Within r2SCAN, Sc2ZrZn3 [P4/mmm, tetragonal] is found to have a density of states within about 0.2 eV of the Fermi level of 0.800 states/eV per atom, a Drude plasma energy (mean over directions) of 3.127 eV, a Drude plasma energy (in the basal plane) of 3.399 eV, a Drude plasma energy (along c) of 2.497 eV, a resistivity times mean free path, ρλ (mean over directions) of 17.71 10⁻¹⁶ Ω m² and a resistivity times mean free path, ρλ (in the basal plane) of 15.59 10⁻¹⁶ Ω m².
Sm4N2S3 [C2/m, monoclinic] was studied in r2SCAN, where its volume equals 22.8 Å³ per atom. In the lab, Sm4N2S3 (C2/m) shows a volume of 22.37 Å³/atom (diffraction).
Tl3Nd2NpS6 [C2/m, monoclinic] was studied in r²SCAN+rVV10, where its distance to the next valence band of its spin equals 0.00 eV.
Within r2SCAN, LiGaAs2O7 [C2] is found to have a vibrational free energy (50 K) of 77 meV/atom, a vibrational free energy (100 K) of 75 meV/atom, a vibrational free energy (200 K) of 67 meV/atom, a vibrational free energy (298 K) of 51 meV/atom, a vibrational free energy (600 K) of -30 meV/atom and a vibrational free energy (1000 K) of -192 meV/atom.
Within HSE06 + spin-orbit coupling, electron transport in Sn2Sb2Te5 [P-3m1, trigonal] is found to have a highest power factor over relaxation time (with a coefficient of at least 100 microvolt per K, 300 K) of 3.4 ×10¹⁰ W/(m K² s).
Rb3PbZn2F9 [P-3m1, trigonal] was studied in r2SCAN, where its energy above hull equals 22 meV/atom, its cohesive energy equals 3.82 eV/atom, its density equals 5.25 g/cm³ and its formation energy with spin-orbit coupling equals -2.737 eV/atom.
Within r2SCAN, Li4CuNpO6 [C2, monoclinic] is found to have a formation energy of -2.27 eV per atom.
Within r²SCAN+rVV10, tantalum yttrium titanium oxide glass (Y/(Ta+Y+Ti) = 0.31, Ti/(Ta+Y+Ti) = 0.05) (remark: a learned potential made the glass; this method failed its lab check; its conductivities tend to be low) is found to have a Allen-Feldman thermal conductivity (600 K) of 0.844 W/(m K).